Na6 S4 Zn1 (P63mc, #186), at 300 K by r2SCAN -> phonon thermal conductivity in the a direction inside one 100 nm grain 1.3 W m-1 K-1, κL along b in a single 100 nm grain 1.3 W m-1 K-1, single-grain lattice thermal conductivity κl (c axis, 100 nm grain) 1.4 W m-1 K-1
Bi1 Mg1 O3(11-20) slab (R-3, #148), 8.4 Å film by HSE06 -> E_surf 0.81 J/m^2
interface of In0.0625Ga0.9375As0.5625Sb0.4375 with In0.0625Al0.6875Ga0.25As0.5625Sb0.4375 on a (001) InP substrate by HSE06 with spin–orbit coupling -> conduction band lineup (In0.0625Al0.6875Ga0.25As0.5625Sb0.4375 measured from In0.0625Ga0.9375As0.5625Sb0.4375) 0.577 eV, valence band lineup (In0.0625Ga0.9375As0.5625Sb0.4375 measured from In0.0625Al0.6875Ga0.25As0.5625Sb0.4375) 0.316 eV, theoretical energy gap of In0.0625Ga0.9375As0.5625Sb0.4375 0.648 eV, theoretical energy gap of In0.0625Al0.6875Ga0.25As0.5625Sb0.4375 1.54 eV
Fe5 In3 O12 (P63/mmc, #194) by r²SCAN+U -> net magnetic moment μ 0.00 μB per atom
Ag1 Ba1 La1 S1 Te2 (Cmcm, #63), n-type carriers by HSE06 with spin–orbit coupling -> absolute Seebeck coefficient S(T = 900 K) at doping level N = 1e+18 cm⁻³ -560 μV K⁻¹, absolute Seebeck coefficient S(T = 900 K) at doping level N = 1e+19 cm⁻³ -363 μV K⁻¹, absolute Seebeck coefficient S(T = 900 K) at doping level N = 1e+20 cm⁻³ -180 μV K⁻¹
Ti2VIr3 (Pmmm) by r2SCAN -> net magnetic moment μ 0.13 μB per atom
Ni1 O6 Te1 Ti1 (P-31c, #163) by HSE06 -> theoretical Eg 3.87 eV
Ba2 Ca1 Ir1 O6 (Fm-3m, #225), at 300 K by r2SCAN -> wavenumber below which vibrational modes carry 50% of the heat current 74 cm^-1, wavenumber below which vibrational modes carry 90% of the heat current 161 cm^-1
Sc2CoIr5B2 (P4/mbm) by r2SCAN -> enthalpy of formation -0.75 eV per atom
β-FeB (Pnma) by revPBE+D3 -> compression modulus 311 GPa; vs observed: bulk modulus 248 GPa (powder, X-ray diffraction in a diamond anvil cell to 24 GPa)
ordered SrZr0.5Ti0.5O3 (I4/m, #87) by r2SCAN -> me* in the ab plane 1.1 mₑ, electron effective mass along [001] 0.57 mₑ
Mg1 O4 Se1 (Cmcm, #63), Cr-for-Mg substitution by r²SCAN with HSE06 band edges (remark: further charges may be stable) -> (+/2+) charge transition level above the VBM 0.40 eV, (+/2+) charge transition level below the CBM 4.94 eV, (0/+) charge transition level above the VBM 3.80 eV, (0/+) charge transition level below the CBM 1.54 eV
β-Ga2O3 (C2/m, #12), complex formed by a Li-for-Ga substitution and a Ca-for-Ga substitution by HSE06 (remark: the host may rearrange around Ca_Ga–Li_Ga(+1)) -> (0/+) charge transition level above the VBM 0.79 eV, (0/+) charge transition level below the CBM 3.39 eV
a-Y0.39Si0.33Al0.28O1.66 by r²SCAN+rVV10 (remark: a learned potential made the glass) -> constant-volume specific heat (harmonic approximation, 100 K) 0.217 J/(g K), constant-volume specific heat (harmonic approximation, 150 K) 0.340 J/(g K), constant-volume specific heat (harmonic approximation, 200 K) 0.439 J/(g K), constant-volume specific heat (harmonic approximation, 250 K) 0.517 J/(g K), constant-volume specific heat (harmonic approximation, 300 K) 0.578 J/(g K), constant-volume specific heat (harmonic approximation, 400 K) 0.664 J/(g K)
Au4 In2 Pd1 (Cmmm, #65) by r2SCAN -> ratio of absorption cross-section to particle volume for a small sphere suspended in water at wavelengths of 400 to 700 nm 19 μm²/μm³, ratio of absorption cross-section to particle volume for a small sphere suspended in water at wavelengths of 700 to 1350 nm 3.7 μm²/μm³
ordered In0.8Al0.2P0.6Sb0.4 (I-4m2, #119), Ti-for-In substitution (next to 4 P), 1 in 12 by PBEsol (remark: doubtful: it relaxed to a cell whose proportions differ from the given one's by over 8%) -> substitution energy E_sub 0.04 eV